DFT results

crystal; symmetry; case; method; remark; result; observed
orthorhombic B4IrLa2Ru4; Fmmm; -; DFT (r2SCAN); -; "EFG tensor eigenvalue Vzz for La -22.5 ×10²¹ V/m²; La quadrupolar asymmetry parameter ηQ 0.89; magnitude of e²qQ/h at the La site 112 MHz; highest ν_NQR(La) 22.0 MHz; EFG tensor eigenvalue Vzz for B 0.88 ×10²¹ V/m²"; -
triclinic Fe2Ge3La2Si; P-1; -; r2SCAN+rVV10; doubtful: it includes the strain energy of another functional's geometry; relative energy vs. Pm ordering 67.66 meV/atom; -
cubic Hg7Sn; Fm-3m; -; HSE12; -; N(E) within ~0.2 eV of EF 0.278 states/eV per atom; -
orthorhombic N12Nb7Ti; Pmm2; -; DFT (r2SCAN); -; "ρ_calc 7.06 g/cm^3; decomposition energy ΔEd (compound minus competing phases) 82 meV/atom; cohesive energy per atom 6.49 eV atom⁻¹; N(EF) 0.20 per eV per atom"; -
LiLa4AuO8; Cmmm; at 300 K; DFT (r2SCAN); -; "cutoff frequency for 50% of the phonon heat transport in 100 nm grains 80 1/cm; cutoff frequency for 90% of the phonon heat transport in 100 nm grains 350 1/cm"; -
hexagonal Hf6RuSb2; P-62m; -; DFT (r2SCAN); -; "Hf 5d contribution to N(EF) in states per eV per Hf atom 0.75; Ru 4d contribution to N(EF) in states per eV per Ru atom 0.58; Sb 5s contribution to N(EF) in states per eV per Sb atom 0.007; Sb 5p contribution to N(EF) in states per eV per Sb atom 0.056"; -
α-ZnP2O6; C2/c; Li on Zn's site; DD-RSH-CAM; further charges may be stable; "acceptor ionization energy (0/1−) 2.82 eV; (0/1−) thermodynamic transition level below the conduction band edge 6.95 eV"; -
orthorhombic Mg8SeTe7; Fmm2; (100) biaxial strain, ε = +1.5%; DFT (r2SCAN); -; electron effective mass m* 0.21 m_e; -
monoclinic Ag2HfTe3; P2_1/m; -; r2SCAN+rVV10; -; "EFG tensor eigenvalue Vzz for Hf 8.06 ×10²¹ V/m²; Hf quadrupolar asymmetry parameter ηQ 0.86; magnitude of e²qQ/h at the Hf site 657 MHz; highest ν_NQR(Hf) 130 MHz"; -
rhombohedral CdS4Sb2; R-3m; -; SCAN0; -; theoretical minimum direct band gap 2.033 eV; -
tetragonal FeZnZr2; P4/mmm; -; DFT (r2SCAN); -; "closest Zr–Fe contact distance 2.84 Å; closest Zr–Zn contact distance 2.84 Å"; -
La5BiTe4; I4/mmm; -; PBEsol with spin–orbit coupling; -; ħω_max 19 meV; -
TiS5; Cmcm; -; r2SCAN+rVV10; -; "R at λ = 450 nm 39 %; R at λ = 550 nm 40 %; R at λ = 633 nm 37 %; R at λ = 650 nm 37 %"; -
amorphous Si61Al33B6 oxide; -; -; r2SCAN+rVV10; a learned potential made the glass; "volumetric mass density 2.368 g/cm^3; E 71.502 GPa; average cation coordination number 3.977; average bond length d_avg 1.657 Å; energy of formation -2.972 eV atom⁻¹"; -
Ca2Mg(NO3)6·12H2O; R-3; -; r2SCAN+rVV10; -; electron effective mass m* 33.00 m_e; -
hexagonal BMg2N3Zn; P6_3/mmc; -; DFT (r2SCAN); -; E_f -0.86 eV atom⁻¹; -
monoclinic MgO6Ta2; C2/m; -; DFT-PBEsol; without LO-TO splitting; highest optical phonon frequency at Γ 853 1/cm; -
monoclinic Al2O5Ti3; C2/m; -; r2SCAN+U; -; E_f -2.49 eV atom⁻¹; -
orthorhombic bixbyite Mn2O3; -; -; hybrid DFT (HSE06); -; "cell parameter a 9.410 Å; unit cell dimension b 9.462 Å; unit cell dimension c 9.366 Å"; a = 9.408, b = 9.449, c = 9.374 Å (2 K, neutron powder diffraction, on the paper's own axes)
triclinic CaMo2O11Se2; P-1; -; hybrid DFT (HSE06); -; theoretical band gap 3.69 eV; -
tetragonal AgInY4; P4/mmm; -; DFT (r2SCAN); -; "average Bader volume per Y atom 23.1 Å3; average Bader volume per Ag atom 33.1 Å3; average Bader volume per In atom 37.1 Å3"; -
tetragonal Ba5Ga3; I4/mcm; -; DFT (r2SCAN); -; "ħω_p 1.37 eV; root-mean-square Fermi velocity 1.64 ×10⁵ m/s; ρ0 × λ 50.0 ×10⁻¹⁶ Ω m²; ħω_p,min 1.20 eV; Drude plasma energy (maximum over directions) 1.45 eV; ρλ product along the best axis 47.2 ×10⁻¹⁶ Ω m²"; -
tetragonal NbAs(001) on a cubic Nb3Al2C(100) substrate; -; -; r2SCAN+rVV10; -; shortest distance across the interface 2.08 Å; -
Nb7Ni6; R-3m; (01-12) surface, ending in NbNi2 over Nb; DFT (r2SCAN); -; isotropic part of the surface stress tensor (positive for tension) 2.0 N/m; -
ZrCr3; R-3m; -; DFT (r2SCAN); -; "11 component of the elastic stiffness tensor in Voigt notation 189 GPa; 12 component of the elastic stiffness tensor in Voigt notation 29.6 GPa; 13 component of the elastic stiffness tensor in Voigt notation 41.1 GPa; 33 component of the elastic stiffness tensor in Voigt notation 158 GPa; 44 component of the elastic stiffness tensor in Voigt notation 38.6 GPa; 14 component of the elastic stiffness tensor in Voigt notation 1.4 GPa"; -
orthorhombic S2Se2SnZr; Pmn2_1; -; hybrid DFT (HSE06); -; "theoretical lowest direct bandgap 1.15 eV; theoretical energy gap including spin-orbit interaction 0.50 eV; theoretical spin-orbit-corrected direct band-gap energy 1.11 eV"; -
hexagonal AsNiPu; P6_3/mmc; -; DFT (r2SCAN); -; "magnetization 1.04 T; degree of spin polarisation at the Fermi energy 82 %"; -
monoclinic BaCoGa; P2_1/m; -; r2SCAN with spin–orbit coupling; -; Co orbital moment for magnetization along the b axis 0.070 μB; -
orthorhombic InS5Sr2Y; Cmc2_1; -; DFT (r2SCAN); -; "na 2.352; refractive index for light polarized along the b axis 2.355; nc 2.319"; -
tetragonal Ca3In12Sc; P4/mmm; -; DFT (r2SCAN); -; "ħω_p 5.92 eV; root-mean-square Fermi velocity 8.88 ×10⁵ m/s; ρ0 × λ 13.2 ×10⁻¹⁶ Ω m²; ħω_p,min 5.71 eV; Drude plasma energy (maximum over directions) 6.02 eV; ρλ product along the best axis 12.6 ×10⁻¹⁶ Ω m²"; -
tetragonal AgKSe; P4/nmm; electrons; r2SCAN with spin–orbit coupling; The undoped crystal's own electrons and holes change the coefficient by 10 μV/K or more up to 10¹⁸ per cm³ at 900 K, and the second set's often at heavier doping and lower temperature too. Those values hang on the gap, and on giving electrons and holes the same relaxation time. r2SCAN usually makes a gap too narrow. HSE06 gives these bands a gap of 1.34 eV; "S at carrier concentration 1e+18 cm⁻³ and T = 900 K -421 μV K⁻¹; S at carrier concentration 1e+19 cm⁻³ and T = 900 K -244 μV K⁻¹; S at carrier concentration 1e+20 cm⁻³ and T = 900 K -94 μV K⁻¹"; -
triclinic Mn3O24P6Sb2Ti; P1; -; r2SCAN+U; -; "m*h (2° off [011]) 1.2 m_e; m*h (19° off [101]) 11 m_e; m*h (17° off [110]) 24 m_e"; -